DFT results

Calculations on the (100) surface plane of rutile (TiO2) (4.6 Å film) with HSEsol yield a surface ionization energy of 9.17 eV. In the lab, TiO2 (P42/mnm) shows a surface ionisation energy of 8.2 eV ((110) face).
With r2SCAN, we obtain for MnRh2 (space group Pnma, orthorhombic) a density of 10.51 g/cm³, an energy above competing phases of 56 meV/atom, a cohesive energy of 4.94 eV/atom and a states at Fermi level of 0.98 per eV per atom.
Calculations on 2H-AgGaO2 with PET-OMAD-S (machine-learned potential) (remark: without LO-TO splitting) yield a highest zone-center phonon frequency of 679 cm⁻¹. Experiment gives AgGaO2 (3-layer polytype, R-3m) a highest zone-centre phonon of 674 cm⁻¹ (powder, Raman).
With r2SCAN, we obtain for HP-RbB3O5 a density of 3.37 g/cm³, an energy above competing phases of 11 meV/atom and a cohesive energy of 6.30 eV/atom.
Calculations on YbCuSb (space group P6_3/mmc, hexagonal) with r2SCAN yield a volume of 22.3 Å³ per atom.
With r2SCAN, from the optical spectrum, we obtain for YAl (space group Cmcm, orthorhombic) a plasma energy of the free electrons of 3.89 eV.
Calculations on Bi3O2S2Cl (space group P4/nmm, tetragonal) with r2SCAN+rVV10 yield a formation energy of -1.05 eV per atom.
With HSE06, we obtain for Na2SBr6 (space group R-3) a calculated band gap of 2.64 eV.
Calculations on Mg2NiIrO6 (space group R3, rhombohedral) with r2SCAN+U yield a density of 6.41 g/cm³ and an energy above competing phases of 33 meV/atom.
With HSE06, we obtain for WO3 (space group Pna21) a calculated band gap of 3.19 eV. As measured, WO3 (γ, monoclinic I) has a band gap of 2.6 eV (298 K).
Calculations on CsCl-type MgAg (+1.5% biaxial strain in the (001) plane) with PET-MAD-S 1.6 (machine-learned potential) (remark: without LO-TO splitting) yield a highest zone-center phonon frequency of 203 cm⁻¹.
With r2SCAN, we obtain for B2 ZrRh a calculated band gap of 0.00 eV. When ZrRh (phase not stated) is measured, the band gap is 0 eV (a metal, no gap).